Calculations on primitive tetragonal YRh4B4 with r²SCAN yield an equilibrium volume at room temperature of 11.74 Å³/atom, a ρ(300 K) of 8.55 g/cm3, a static bulk modulus of 243 GPa, an inverse compressibility at 0 K of 237 GPa, an inverse compressibility at room temperature of 233 GPa and a heat capacity at constant pressure (T = 300 K) of 191.7 J/(mol K). As measured, it has a volume of 11.59 Å³/atom (diffraction).
With PBEsol+DMFT, we obtain for MoIr8 (space group I4/mmm) a coefficient of the T-linear term in the electronic heat capacity of 16.344 mJ/(mol K²).
With r²SCAN, we obtain for Ti4GaC2Sb (space group P-6m2) an energy above the convex hull of 42 meV/atom, a crystal binding energy relative to isolated atoms of 5.71 eV/atom, an electronic density of states at the Fermi level N(EF) of 0.37 per eV per atom, a bare Sommerfeld coefficient of 6.96 mJ/(mol K²), a ρ of 5.92 g/cm3 and a ΔHf (incl. SOC) of -0.793 eV/atom.
Calculations on Sc2SSe2 (space group Immm) with PET-OMAD-S (machine-learned potential) yield a lowest optical phonon frequency at Γ (imaginary shown as negative) of 102.5 cm^-1, an isotropically averaged linear thermal expansion coefficient (TEC) at room temperature of 11.19 ppm/K, a thermodynamic Grüneisen parameter γth at room temperature of 0.936, a Cp at room temperature of 117.55 J/(mol K) and an entropy at 298.15 K of 162.45 J/(mol K).
Calculations on RuWO5 (space group Amm2) with PBEsol+DMFT yield a coefficient of the T-linear term in the electronic heat capacity of 5.719 mJ/(mol K²).
Calculations on SrMg4Ag (space group Pmma) with r²SCAN yield an energy above the convex hull of 17 meV/atom, a crystal binding energy relative to isolated atoms of 2.05 eV/atom, an electronic density of states at the Fermi level N(EF) of 0.48 per eV per atom, a bare Sommerfeld coefficient of 6.72 mJ/(mol K²) and a ρ of 3.11 g/cm3.
With r²SCAN, we obtain for Li2CeN2 (space group P-3m1) a vibrational entropy at 50 K of 5.0 J/(mol K), a vibrational entropy at 100 K of 20.0 J/(mol K), a vibrational entropy at 200 K of 59.0 J/(mol K), a vibrational entropy at 298 K of 94.5 J/(mol K), a vibrational entropy at 600 K of 171.5 J/(mol K) and a vibrational entropy at 1000 K of 232.5 J/(mol K).
With r²SCAN, we obtain for CrCo2Pt9 (space group P4/mmm) a crystal binding energy relative to isolated atoms of 5.54 eV/atom, an electronic density of states at the Fermi level N(EF) of 1.08 per eV per atom, a bare Sommerfeld coefficient of 30.5 mJ/(mol K²), a ρ of 18.26 g/cm3 and a ΔHf (incl. SOC) of -0.182 eV/atom.
With r2SCAN+rVV10, we obtain for Pa2SBr2 (space group R-3m) an energy above the convex hull of 34 meV/atom, a crystal binding energy relative to isolated atoms of 5.49 eV/atom, an electronic density of states at the Fermi level N(EF) of 0.16 per eV per atom, a bare Sommerfeld coefficient of 1.90 mJ/(mol K²), a ρ of 8.18 g/cm3 and a ΔHf (incl. SOC) of -1.536 eV/atom.
Calculations on Y2NiPdC (space group P4/mmm) with r²SCAN yield an energy above the convex hull of 46 meV/atom, a crystal binding energy relative to isolated atoms of 5.53 eV/atom, an electronic density of states at the Fermi level N(EF) of 0.45 per eV per atom, a bare Sommerfeld coefficient of 5.30 mJ/(mol K²) and a ρ of 6.64 g/cm3.
Calculations on CuCrTeO6 (space group P42nm) with r²SCAN yield an energy above the convex hull of 20 meV/atom, a crystal binding energy relative to isolated atoms of 4.31 eV/atom, an electronic density of states at the Fermi level N(EF) of 0.36 per eV per atom, a bare Sommerfeld coefficient of 7.56 mJ/(mol K²), a ρ of 6.07 g/cm3 and a ΔHf (incl. SOC) of -1.331 eV/atom.
With PBEsol+DMFT, we obtain for Mn2AlB2 MAB phase a coefficient of the T-linear term in the electronic heat capacity of 17.455 mJ/(mol K²).
With r²SCAN, we obtain for Cs2KMn(CN)6 (space group P21/c) a vibrational entropy at 50 K of 91 J/(mol K), a vibrational entropy at 100 K of 195 J/(mol K), a vibrational entropy at 200 K of 352 J/(mol K), a vibrational entropy at 298 K of 467 J/(mol K), a vibrational entropy at 600 K of 696 J/(mol K) and a vibrational entropy at 1000 K of 878 J/(mol K).
Calculations on LaRuZnGa2 (space group P4/mmm) with r²SCAN yield an energy above the convex hull of 86 meV/atom, a crystal binding energy relative to isolated atoms of 3.95 eV/atom, an electronic density of states at the Fermi level N(EF) of 0.53 per eV per atom, a bare Sommerfeld coefficient of 6.20 mJ/(mol K²) and a ρ of 6.97 g/cm3.
Calculations on Fr2LiBiBr6 (space group Fm-3m) with r2SCAN+rVV10 yield a Cv(50 K) of 163 J/(mol K), a Cv(100 K) of 215 J/(mol K), a Cv(200 K) of 239 J/(mol K), a Cv(298 K) of 245 J/(mol K), a Cv(600 K) of 248 J/(mol K) and a Cv(1000 K) of 249 J/(mol K).
With r2SCAN, quasi-harmonic to first order, at constant pressure, with the electrons' part, if any, we obtain for Ba3(AsO4)2 (space group R-3m) a r2SCAN-calculated heat capacity Cp at room temperature of 261 J/(mol K). As measured, Ba3(AsO4)2 (R-3m) has a heat capacity of 257.2 J/(mol K) (298.15 K).